Calculated properties

At the a Pourbaix diagram (r2SCAN+rVV10, with tabulated energies of ions and oxides) level, CsAu3Te3 (space group Pm-3n, cubic) (pH: 7) shows a Pourbaix decomposition energy at pH 7 and 1.23 V of 1.98 eV/atom, a fraction of non-O, non-H atoms dissolved or released as gas at pH 7 and 1.23 V of 57 % and a Pilling–Bedworth ratio for the O-containing solids formed at pH 7 and 1.23 V of 0.0.